First-principles data

* ordered TaAs<sub>0.5</sub>P<sub>0.5</sub> (Pc, monoclinic): PET-OMAD-S (machine-learned potential) mean linear thermal expansivity at 300 K 6.090 ppm/K, thermodynamic Grüneisen parameter γ<sub>th</sub> at 300 K 1.515, molar heat capacity at constant pressure and 300 K 45.36 J/(mol K), S_298.15 56.18 J/(mol K)
* ordered NaMg<sub>0.5</sub>Zn<sub>0.5</sub>As (P-4m2, tetragonal): PET-OMAD-S (machine-learned potential) mean linear thermal expansivity at 300 K 25.58 ppm/K, thermodynamic Grüneisen parameter γ<sub>th</sub> at 300 K 1.483, molar heat capacity at constant pressure and 300 K 73.56 J/(mol K), S_298.15 108.27 J/(mol K)
* ordered NaBr<sub>0.25</sub>Cl<sub>0.75</sub> (Pm-3m, cubic): PBEsol, harmonic, at constant volume harmonic C<sub>v</sub>(298 K) from PBEsol 48.0 J/(mol K)
* D022 titanium trialuminide (TiAl3), at a pressure of 6 GPa: DFT-PBEsol minimum optical phonon frequency ω<sub>min</sub> at the Γ point (imaginary modes negative) 218.9 cm^-1, mean linear thermal expansivity at 300 K 8.559 ppm/K, linear thermal expansion coefficient perpendicular to the c axis at 300 K 8.604 ppm/K, linear thermal expansion coefficient parallel to the c axis at 300 K 8.467 ppm/K, thermodynamic Grüneisen parameter γ<sub>th</sub> at 300 K 1.426, molar heat capacity at constant pressure and 300 K 87.80 J/(mol K) [measured: TiAl3 (I4/mmm) at ambient pressure: linear thermal expansion coefficient = 13.5 10⁻⁶/K; TiAl3 (I4/mmm) at ambient pressure: linear thermal expansion coefficient = 10.65 10⁻⁶/K (293 to 1143 K), heat capacity = 90.48 J/(mol K) (powder, 298.15 K, adiabatic calorimetry)]
* LiPtH<sub>2</sub> (P4/mmm, tetragonal), element: H: r²SCAN, harmonic, at constant volume harmonic heat capacity C<sub>V</sub> at 298 K (r2SCAN) 64.0 J/(mol K)
* CuAu-ordered InGaP2 (P-4m2): DFT-PBEsol minimum optical phonon frequency ω<sub>min</sub> at the Γ point (imaginary modes negative) 78.23 cm^-1, mean linear thermal expansivity at 300 K 4.743 ppm/K, thermodynamic Grüneisen parameter γ<sub>th</sub> at 300 K 0.648, molar heat capacity at constant pressure and 300 K 89.36 J/(mol K), S_298.15 118.04 J/(mol K)
* Co<sub>2</sub>ZrSi<sub>2</sub> (I4/mmm, tetragonal), at a pressure of 10 GPa: PET-OMAD-S (machine-learned potential) minimum optical phonon frequency ω<sub>min</sub> at the Γ point (imaginary modes negative) 190.7 cm^-1, mean linear thermal expansivity at 300 K 6.593 ppm/K, thermodynamic Grüneisen parameter γ<sub>th</sub> at 300 K 1.645, molar heat capacity at constant pressure and 300 K 104.35 J/(mol K), S_298.15 105.15 J/(mol K)
* TbCo₂Si₂ (I4/mmm, no. 139): PBEsol, harmonic ω<sub>upper</sub>/ω<sub>lower</sub> for the first phonon band gap (PBEsol, 1 if none) 1.38, E<sub>ZPE</sub> from PBEsol phonons 47.5 meV per atom, vibrational entropy at 298 K (PBEsol) 122.5 J/(mol K)
* NiMo2O7 (R-3): r²SCAN+U, quasi-harmonic to first order, at constant pressure C<sub>P</sub> (r²SCAN+U, T = 300 K) 185 J/(mol K)
* RbPb<sub>2</sub>Cl<sub>5</sub> (I4/mcm, tetragonal): PBEsol, harmonic, at constant volume harmonic C<sub>v</sub>(298 K) from PBEsol 194.4 J/(mol K)
* Mg<sub>2</sub>B<sub>3</sub>H<sub>13</sub> (Cc, monoclinic): a learned potential, harmonic, on a structure that the potential relaxed and DFT didn't first phononic band gap edge ratio from a machine-learned interatomic potential (upper/lower, 1 when there is no gap) 1.22, MLIP zero-point energy E<sub>ZPE</sub> 200.3 meV per atom, vibrational entropy at 298 K from a machine-learning potential 202 J/(mol K)
* dilithium metasilicate (Li<sub>2</sub>SiO<sub>3</sub>) (Cmc2<sub>1</sub>, orthorhombic): PET-OMAD-S (machine-learned potential) minimum optical phonon frequency ω<sub>min</sub> at the Γ point (imaginary modes negative) 200.7 cm^-1, mean linear thermal expansivity at 300 K 12.57 ppm/K, thermodynamic Grüneisen parameter γ<sub>th</sub> at 300 K 1.024, molar heat capacity at constant pressure and 300 K 101.10 J/(mol K), S_298.15 80.64 J/(mol K) [measured: linear thermal expansion coefficient = 11 10⁻⁶/K (293 to 873 K), heat capacity = 99.1 J/(mol K) (298 K), standard entropy = 79.8 J/(mol K) (298.15 K, evaluated compilation)]
* BaCdBiH (P3m1, trigonal), element: Ba: a learned potential, harmonic, at constant volume, on a structure that the potential relaxed and DFT didn't harmonic phonon heat capacity at 298 K calculated with a machine-learned potential 82.4 J/(mol K)
* Yb<sub>2</sub>Tl (Pnma, orthorhombic): a learned potential, quasi-harmonic to first order, at constant pressure, on a structure that the potential relaxed and DFT didn't MLIP-predicted specific heat at constant pressure at 300 K 77.4 J/(mol K)
* ordered Mg<sub>0.25</sub>Zn<sub>0.75</sub>F<sub>2</sub> (Immm, orthorhombic): DFT-PBEsol average electronic part of the relative permittivity 2.410, mean linear thermal expansivity at 300 K 8.215 ppm/K, thermodynamic Grüneisen parameter γ<sub>th</sub> at 300 K 0.860, molar heat capacity at constant pressure and 300 K 64.53 J/(mol K), S_298.15 70.92 J/(mol K), zero-frequency electronic refractive index (directional average) 1.552
* LiAgTe (P4/nmm, tetragonal): r²SCAN+rVV10, quasi-harmonic to first order, at constant pressure, with the electrons' part, if any r2SCAN-calculated heat capacity Cp at 300 K 76.8 J/(mol K)
* LiUO2(BO3) (P1): PBEsol, harmonic, at constant volume harmonic C<sub>v</sub>(298 K) from PBEsol 140.0 J/(mol K)
* CsZnAs (P63/mmc), element: Cs: PBEsol, harmonic ω<sub>upper</sub>/ω<sub>lower</sub> for the first phonon band gap (PBEsol, 1 if none) 1, E<sub>ZPE</sub> from PBEsol phonons 20.6 meV per atom, vibrational entropy at 298 K (PBEsol) 137.4 J/(mol K), average Cs vibrational frequency (PBEsol) 54 cm^-1, PBEsol ⟨F⟩ of Cs 25 N/m, DFT-PBEsol per-axis ⟨u²⟩^(1/2) of Cs at T = 0 K 0.0504 angstrom
* Al4Si7P5 (P-4m2): r²SCAN, quasi-harmonic to first order, at constant pressure, with the electrons' part, if any r2SCAN-calculated heat capacity Cp at 300 K 328 J/(mol K)
* Cu<sub>2</sub>As (P4/nmm, tetragonal): DFT-PBEsol minimum optical phonon frequency ω<sub>min</sub> at the Γ point (imaginary modes negative) 68.20 cm^-1, mean linear thermal expansivity at 300 K 18.04 ppm/K, thermodynamic Grüneisen parameter γ<sub>th</sub> at 300 K 2.319, molar heat capacity at constant pressure and 300 K 75.24 J/(mol K), S_298.15 114.03 J/(mol K)
* CsBiSe<sub>2</sub> (R-3m, rhombohedral): DFT-PBEsol S_298.15 195.64 J/(mol K)
* In2GaAlN4 (P-42m): DFT-PBEsol minimum optical phonon frequency ω<sub>min</sub> at the Γ point (imaginary modes negative) 122.5 cm^-1, mean linear thermal expansivity at 300 K 3.683 ppm/K, thermodynamic Grüneisen parameter γ<sub>th</sub> at 300 K 0.772, molar heat capacity at constant pressure and 300 K 146.16 J/(mol K), S_298.15 145.76 J/(mol K)
* DyRh₂Sn (I4/mmm, no. 139): PBEsol, quasi-harmonic to first order, at constant pressure, with the electrons' part, if any heat capacity at constant pressure at 300 K by PBEsol 100.0 J/(mol K)
* TaP (I41md): DFT-PBEsol minimum optical phonon frequency ω<sub>min</sub> at the Γ point (imaginary modes negative) 144.1 cm^-1, mean linear thermal expansivity at 300 K 5.031 ppm/K, thermodynamic Grüneisen parameter γ<sub>th</sub> at 300 K 1.423, molar heat capacity at constant pressure and 300 K 43.30 J/(mol K), S_298.15 48.04 J/(mol K)
* Pb<sub>2</sub>La<sub>2</sub>O<sub>7</sub> (Fd-3m, cubic), temperature: 300: PET-MAD, anharmonic (SCPH), at 300 K, on a structure that the potential relaxed and DFT didn't MLIP-based SCPH volume V at T = 300 K 15.25 Å³/atom, lattice vibrational entropy at T = 300 K (SCPH, ML force field) 267 J/(mol K)
* LuPtSn (Pnma, orthorhombic), element: Sn: PBEsol, harmonic, at constant volume harmonic C<sub>v</sub>(298 K) from PBEsol 72.9 J/(mol K)
* α-Sr<sub>2</sub>VO<sub>4</sub>, double counting: following, kelvin: 600: PBEsol+DMFT at 600 K magnetic-ion contribution to the states at the poorer edge of the DMFT gap (0 if there is no gap or a wide band sets it) 0.0 %, electronic heat capacity coefficient by DMFT 34.3 mJ/(mol K²)
* AlBP<sub>2</sub> (P-4m2, tetragonal): PET-OMAD-S (machine-learned potential) minimum optical phonon frequency ω<sub>min</sub> at the Γ point (imaginary modes negative) 168.3 cm^-1, mean linear thermal expansivity at 300 K 4.133 ppm/K, linear thermal expansion coefficient perpendicular to the c axis at 300 K 8.000 ppm/K, linear thermal expansion coefficient parallel to the c axis at 300 K -3.600 ppm/K, thermodynamic Grüneisen parameter γ<sub>th</sub> at 300 K 0.693, molar heat capacity at constant pressure and 300 K 74.84 J/(mol K)
* ZnSO2 (P-1): PET-MAD, quasi-harmonic to first order, at constant pressure (on a structure that the potential relaxed and DFT didn't) MLIP-predicted specific heat at constant pressure at 300 K 72.0 J/(mol K)
* rock salt scandium monoselenide (ScSe) (Fm-3m, cubic): DFT-PBEsol mean linear thermal expansivity at 300 K 14.59 ppm/K, thermodynamic Grüneisen parameter γ<sub>th</sub> at 300 K 1.987, molar heat capacity at constant pressure and 300 K 49.20 J/(mol K), S_298.15 69.12 J/(mol K)
* LiBiSe<sub>2</sub> (R-3m, rhombohedral): PET-OMAD-S (machine-learned potential) S_298.15 165.16 J/(mol K)
* L21 HfPd<sub>2</sub>Al, at a pressure of 4 GPa: PET-OMAD-S (machine-learned potential) minimum optical phonon frequency ω<sub>min</sub> at the Γ point (imaginary modes negative) 92.31 cm^-1, mean linear thermal expansivity at 300 K 11.47 ppm/K, thermodynamic Grüneisen parameter γ<sub>th</sub> at 300 K 2.406, molar heat capacity at constant pressure and 300 K 97.40 J/(mol K), S_298.15 157.72 J/(mol K) [measured: HfPd2Al (cubic Heusler, Fm-3m) at ambient pressure: linear thermal expansion coefficient = 14 10⁻⁶/K (293 to 723 K, high-temperature powder x-ray diffraction)]